{"formula": "orthorhombic Zr3FeIr2", "sg": "Cmmm, no. 65", "xc": "r2SCAN meta-GGA", "plasma energy [eV]": 4.33, "root-mean-square Fermi velocity [×10⁵ m/s]": 4.46, "ρ0λ product [×10⁻¹⁶ Ω m²]": 12.7, "ωp,min [eV]": 4.30, "max. plasma freq. [eV]": 4.35, "best-axis ρλ [×10⁻¹⁶ Ω m²]": 12.2}
{"formula": "Cr8InGa", "sg": "P4/m", "case": "1 + 1 superlattice", "xc": "AM05", "remark": "not the ground state; doubtful", "reflectance R at λ = 589 nm [%]": 64.91, "real refractive index (589 nm)": 4.981, "imaginary part of the refractive index at 589 nm": 4.583, "real refractive index (193 nm)": 1.524, "imaginary part of the refractive index at 193 nm": 2.312}
{"formula": "Y4CoSi2", "sg": "C2/m", "xc": "r2SCAN meta-GGA", "mean atomic volume [Å³/atom]": 23}
{"formula": "wurtzite GaP", "sg": "P63mc", "case": "+1.5% biaxial strain in the (11-20) plane", "xc": "DFT (PBEsol)", "wavenumber of the lowest-lying optical phonon at the Brillouin zone centre (negative if imaginary) [cm-1]": 76.64}
{"formula": "tetragonal La3Nb2N6", "sg": "I4/mmm, no. 139", "xc": "r2SCAN meta-GGA", "mass density [g cm⁻³]": 6.81, "E_compound − E_competing phases [meV atom⁻¹]": -208, "atomisation energy per atom [eV atom⁻¹]": 6.41, "electronic DOS g(EF) [per eV per atom]": 0.17}
{"formula": "tetragonal Li6ZnO4", "sg": "P42/nmc, no. 137", "xc": "r2SCAN meta-GGA", "ΔHf [eV atom⁻¹]": -1.9}
{"formula": "monoclinic SnRuS", "sg": "P21/c, no. 14", "xc": "r2SCAN meta-GGA", "CIELAB lightness": 72, "CIELAB a* (+ red, − green)": -1, "CIELAB b* (+ yellow, − blue)": -3, "CIELAB chroma C*": 3}
{"formula": "orthorhombic Ti2NbCoSi4", "sg": "Pmmm, no. 47", "xc": "r2SCAN meta-GGA", "mean density of states in a window of roughly ±0.2 eV centred on EF [states/eV per atom]": 0.775}
{"formula": "tetragonal Ba2CdS2I2", "sg": "I4/mmm, no. 139", "xc": "r2SCAN+rVV10 shifted to the HSE06 gap", "refractive index n (λ → ∞)": 2.20, "ε_inf": 4.83, "real refractive index (589 nm)": 2.30, "birefringence Δn at long wavelengths": 0.043, "589 nm birefringence": 0.070, "energy at which direct absorption first reaches 1 per micrometre [eV]": 2.82}
{"formula": "orthorhombic NaPdGaO4", "sg": "Imma, no. 74", "xc": "r2SCAN meta-GGA", "mh* along b [m_e]": 1.9, "c-axis hole mass mh,c [m_e]": 4.2, "hole effective mass along [100] [m_e]": 5.0}
{"formula": "hexagonal HfPtAl", "sg": "P-62c, no. 190", "xc": "r2SCAN meta-GGA", "DOS at EF with SOC [per eV per atom]": 0.40, "cohesive energy including spin-orbit coupling [eV atom⁻¹]": 6.05}
{"formula": "cubic Fr2RbCmF6", "sg": "Fm-3m, no. 225", "xc": "r2SCAN meta-GGA", "occupation n_2p per F atom": 5.7, "F 2p-band center vs. VBM (occupied states) [eV]": -3.37}
{"formula": "orthorhombic Ta2Ru5P", "sg": "Pbam, no. 55", "xc": "r2SCAN meta-GGA", "average interband contribution to Im(ε) in the 800–2500 nm range": 36}
{"formula": "Ti8CO3", "sg": "C2/m", "xc": "r2SCAN meta-GGA", "average interband contribution to Im(ε) in the 800–2500 nm range": 28}
{"formula": "orthorhombic Sc2GaSb", "sg": "Cmcm, no. 63", "xc": "r2SCAN meta-GGA", "imaginary part of the interband dielectric function at 3 eV": 12, "imaginary part of the interband dielectric function at 5 eV": 9.4}
{"formula": "rutile (TiO2)", "measured": "volume 10.39 Å³/atom (300 K, diffraction)", "xc": "r2SCAN+rVV10", "mean atomic volume [Å³/atom]": 10}